{"formula": "K2CrS2", "sg": "Ibam", "xc": "r²SCAN", "site magnetic moment (max.) [μB]": 3.14, "magnetization [T]": 0.00, "energetic preference for ferromagnetism over the lowest-lying alternative ordering [meV per magnetic atom]": -132.1}
{"formula": "Y4Rh9Ge5", "sg": "R-3m", "xc": "GGA-PBEsol", "fully quasi-harmonic average linear thermal expansivity at room temperature using the PBEsol functional [ppm/K]": 9.9, "proportion of the expansion from γ > 0 modes offset by γ < 0 modes at room temperature in PBEsol [%]": 0.0}
{"formula": "CaPtIn4", "sg": "Cmcm", "xc": "GGA-PBE", "V/N [A^3/atom]": 24.4}
{"formula": "AuCu3-type YIn3", "sg": "Pm-3m", "xc": "GGA-PBE", "V/N [A^3/atom]": 25.1, "experiment": "volume 24.33 Å³/atom (diffraction)"}
{"formula": "ordered W0.5Mo0.5Se2", "sg": "Pmma", "case": "atomically thin sheet, 2 ML", "xc": "PET-OMat-S+D3(BJ) (machine-learned potential)", "cleaving energy [J/m2]": 0.57}
{"formula": "Li2Si5O11", "sg": "C2", "xc": "r²SCAN", "total magnetic moment per atom [μ_B/atom]": 0.00}
{"formula": "RhCo", "sg": "P-6m2", "xc": "GGA-PBE", "E_form [eV atom⁻¹]": 0.05}
{"formula": "LiBeP", "sg": "P4/nmm", "xc": "LDA", "V/N [A^3/atom]": 12.3, "experiment": "volume 13.15 Å³/atom (diffraction)"}
{"formula": "CsCl-type MgY", "xc": "GGA-PBEsol", "V/N [A^3/atom]": 26.6, "experiment": "volume 27.37 Å³/atom (diffraction)"}
{"formula": "CuSi2P3", "sg": "Cc", "case": "gap: HSE06, wavelength: 589, thickness: 500", "xc": "r²SCAN with independent particles and HSE06's gap", "ε_∞ (IPA)": 11.65}
{"formula": "K2PtCl6-type rubidium hexachlorozirconate", "xc": "r²SCAN+rVV10", "V/N [A^3/atom]": 28.2, "experiment": "volume 29.29 Å³/atom (diffraction)"}
{"formula": "LiBe2AlTe4", "sg": "I-42m", "xc": "r²SCAN+rVV10", "calculated band gap E_g [eV]": 2.45}
{"formula": "Fe2(OH)F5", "sg": "C2", "xc": "r²SCAN+U", "V/N [A^3/atom]": 10.9}
{"formula": "ZrSeS2", "sg": "P21/m", "xc": "HSE", "calculated E_g^dir [eV]": 1.34}
{"formula": "4H-SiC sample with 10^19.5 aluminum impurity atoms per cubic centimeter, grown at an anion share of 1 and a temperature of 2175 °C", "xc": "VASP (PBEsol)", "remark": "in holes, at the solubility limit", "common logarithm of the doping limit per cubic centimetre": 20.68}
{"formula": "YPtB", "sg": "P213", "xc": "GGA-PBE", "crystallographic density D_x [g/cc]": 9.76, "E_compound − E_competing phases [meV/atom]": 108, "E_coh [eV atom⁻¹]": 6.19, "DOS(E_F) [per eV per atom]": 0.36}